Calculated properties

formula; space group; system; experiment; theory; remark; result
tetragonal MgAg2SnS4; P-42m, #111; -; -; r²SCAN+D3(BJ)-ATM; -; enthalpy of formation -0.70 eV atom⁻¹
tetragonal PbCdF4; P4/mmm, #123; -; -; DFT (r2SCAN); -; B0 94 GPa
monoclinic ordered Cd0.2Hg0.8Te; Cm, #8; -; -; DFT (r2SCAN); -; "length of lattice vector a 8.048 Å; cell length b 23.23 Å; lattice constant c 4.645 Å"
tetragonal ordered PdIn0.5Ga0.5; P4/mmm, #123; -; -; DFT (r2SCAN); -; "density 10.31 g/cm³; mean NN distance 2.696 Å; length of lattice vector a 3.086 Å; lattice constant c 6.721 Å; average of the 8 shortest interatomic distances from the Ga site 2.633 Å"
Cu2SiSe2S; Cmc21; -; -; DFT (r2SCAN); -; specific heat at constant volume at 298 K 0.394 kJ/(kg K)
triclinic La3Mo2O10; P1, #1; -; -; r²SCAN+U; -; "thermal-conductivity-weighted median phonon mean free path Λ50 at room temperature (Boltzmann transport, r2SCAN with Hubbard U) 18.6 nm; 4-phonon to total scattering rate ratio τ_4ph⁻¹/τ_tot⁻¹ for heat-carrying modes (phonon BTE, r2SCAN+U, 300 K) 5.1 %"
TiNbMn; I4mm; -; -; DFT (r2SCAN); metallic, and in good metals electrons carry most of the heat; "K/G 2.74; longitudinal sound velocity vL 6.04 km/s; transverse wave speed cT 2.99 km/s; mean acoustic wave velocity 3.36 km/s; Debye temperature θD 406 K; κL,min 1.1 W/(m·K)"
Cu3Ni3Sn2; Fmmm; +3% biaxial strain in the (100) plane, other dimensions held; -; DFT (r2SCAN); -; "mean NN distance 2.657 Å; minimum first-shell distance around Cu 2.657 Å; longest Cu–neighbour distance in the first coordination sphere 2.768 Å"
rhombohedral BaLa2Ru; R3m, #160; -; -; DFT (r2SCAN); -; "wavelength of the dip in reflectivity 670 nm; reflectance at the dip 50 %"
hexagonal Nb2V3Ge; P63/mmc, #194; -; -; DFT (r2SCAN); -; B0 192 GPa
tetragonal Cs3CdCl5; I4/mcm, #140; hole carriers; -; HSE06 + spin-orbit coupling; The holes are so heavy that they may hop rather than move in bands, which the calculation assumes; "peak relaxation-time-normalized power factor at room temperature 14 ×10¹⁰ W/(m K² s); peak relaxation-time-normalized power factor at 600 K 13 ×10¹⁰ W/(m K² s); peak relaxation-time-normalized power factor at 900 K 11 ×10¹⁰ W/(m K² s)"
tetragonal Sr2Ag4InSn3; P-4m2, #115; -; -; DFT (r2SCAN); -; ρλ along the worst axis 21.4 ×10⁻¹⁶ Ω m²
tetragonal Ba2MgIn7; P-4m2, #115; (112) facet, top layer 2 In, then Ba2MgIn3; -; DFT (r2SCAN); -; mean in-plane tensile surface stress 1.1 N/m
hexagonal NbO; P-6m2, #187; -; -; DFT (PBEsol); without LO-TO splitting; maximum zone-center phonon frequency (no LO-TO splitting) 381 cm⁻¹
chalcopyrite In0.5Al0.5As; -; As_i; -; hybrid DFT (HSE06); further charges may be stable; "transition level (3+/+) above Ev 0.07 eV; transition level (3+/+) below Ec 1.57 eV; donor level (+/0) above Ev 0.89 eV; donor level (+/0) below Ec 0.75 eV; acceptor level (0/-) above Ev 1.09 eV; acceptor level (0/-) below Ec 0.55 eV"
tetragonal MoFe2GaN; P4/mmm, #123; -; -; DFT (r2SCAN); -; "C_abs/V of a small sphere in water (400–700 nm) 13 μm²/μm³; C_abs/V of a small sphere in water (700–1350 nm) 4.1 μm²/μm³"
La3Pt8Cu; R3m; -; -; DFT (r2SCAN); -; ρλ along the worst axis 21.1 ×10⁻¹⁶ Ω m²
BaSr2Cr2O8; C2; -; -; r²SCAN+U; -; "E_VBM − E_VBM(opposite spin) 2.35 eV; energy of the other spin channel's band edge above the conduction band minimum 0.87 eV"
Co9Si; Imma; double counting: fixed, bands: pbesol, kelvin: 600; -; PBEsol+DMFT at 600 K with a fixed double counting; -; "magnetic-ion PDOS normalized to the total DOS at the poorer DMFT gap edge (0 when the gap is absent or determined by a wide band) 0.00 %; mean persistent Co moment (DMFT) 1.02 μ_B"
tetragonal CuZn2AlS4; I-42m, #121; -; -; r²SCAN+D3(BJ); -; "lowest zone-centre optic mode frequency (negative when imaginary) 86.51 cm⁻¹; average high-frequency dielectric constant 5.732; directionally averaged long-wavelength refractive index 2.394"
orthorhombic Cd2ZnSe3; Imm2, #44; -; Cd2ZnSe3 (alloy, P63mc): thermal conductivity 2.449 W/(m K) (295 K, photopyroelectric diffusivity and effusivity); DFT (r2SCAN); -; "r2SCAN phonon thermal conductivity in the a direction at room temperature from Boltzmann transport theory 5.99 W/(m·K); phonon thermal conductivity along b at room temperature from r²SCAN Boltzmann transport calculations 5.37 W/(m·K); c-axis lattice thermal conductivity at room temperature from the Boltzmann transport equation with r2SCAN 5.67 W/(m·K); cutoff MFP giving half of the total lattice thermal conductivity at room temperature by the BTE with the r2SCAN meta-GGA 141.7 nm; κL (avg., isotopically pure, 300 K, r2SCAN-BTE) 5.77 W/(m·K); 4-phonon to total scattering rate ratio for heat-carrying modes (phonon BTE, r2SCAN, 300 K) 20.1 %"
non-crystalline Si10B75N15 (2.677 g/cc); -; -; -; r²SCAN+rVV10; a learned potential made the glass; "cv (harmonic, 100 K) 0.162 kJ/(kg K); cv (harmonic, 150 K) 0.362 kJ/(kg K); cv (harmonic, 200 K) 0.578 kJ/(kg K); cv (harmonic, 250 K) 0.782 kJ/(kg K); cv (harmonic, 300 K) 0.961 kJ/(kg K); cv (harmonic, 400 K) 1.24 kJ/(kg K)"
tetragonal PdBi3; I4/mmm, #139; -; -; DFT-LDA; -; "density 11.14 g/cm³; formation energy ΔEcp relative to the most competing phases 50 meV/atom; electronic DOS g(EF) 0.39 per eV per atom"
CaCO3·H2O; P31; -; -; r²SCAN+rVV10; -; elastic stiffness constant C15 1.9 GPa
trigonal HgAsO3; P-31m, #162; -; -; DFT (r2SCAN); -; "frequency of the highest phonon mode 762 cm⁻¹; maximum ωLO(Γ) 754 cm⁻¹; arithmetic mean of the phonon frequencies 378 cm⁻¹; Debye temperature from the mean phonon frequency 724 K; largest phonon DOS gap 37 cm⁻¹; zero-point vibrational energy 70.2 meV/atom"
monoclinic Ca2ZnF6; P21/c, #14; -; -; DFT (r2SCAN); -; "elastic stiffness constant C44 27.1 GPa; elastic stiffness constant C55 21.7 GPa; elastic stiffness constant C66 38.8 GPa; elastic stiffness constant C15 -10.7 GPa; elastic stiffness constant C25 2.4 GPa; elastic stiffness constant C35 -2.2 GPa"
monoclinic AgBi2F8; C2/m, #12; -; -; MS-B86bl; -; density of states within about 0.4 eV of the Fermi energy 0.259 states/eV per atom
Zr4PdCu3; Pmm2; -; -; DFT (r2SCAN); -; theoretical band gap 0.00 eV
CrSnGeO6; P42nm; -; -; r²SCAN+U and HSE06; -; "optical dielectric constant 5.27; ionic permittivity 19.0; optical index n 2.30; optical birefringence 0.047; reflectance R (hν < Eg) 0.155; αel 12.9 Å³ per formula unit"
orthorhombic YNbPd2Sn2; Pmn21, #31; hole carriers; -; r²SCAN + spin-orbit coupling; The undoped crystal's own electrons and holes change the coefficient by 10 μV/K or more up to 10¹⁹ per cm³ at 600 K and up to 10²⁰ at 900 K, and the second set's often at heavier doping and lower temperature too. Those values, of which some even have their sign reversed, hang on the gap, and on giving electrons and holes the same relaxation time. HSE06 gives these bands a gap of 0.54 eV; "thermopower S with 1e+18 carriers/cm³ at 600 K 6 uV/K; thermopower S with 1e+19 carriers/cm³ at 600 K 388 uV/K; thermopower S with 1e+20 carriers/cm³ at 600 K 281 uV/K; thermopower S with 1e+21 carriers/cm³ at 600 K 128 uV/K"
Mn2PS6; P-31m; at 600 K; -; r²SCAN+rVV10; -; "median phonon MFP for thermal transport 30 nm; thermal-conductivity-weighted median phonon group velocity 3.7 km/s; median τ of heat-carrying phonons 7.2 ps"
hexagonal Ba3SbBO3; P63/mmc, #194; at 600 K; -; r²SCAN+rVV10; -; "third- to second-order force ratio F3/F2 in percent at classical thermal displacements 23; percentage contribution of four-phonon processes to the scattering of heat-carrying phonons 15; coherence contribution to lattice thermal conductivity in percent 17"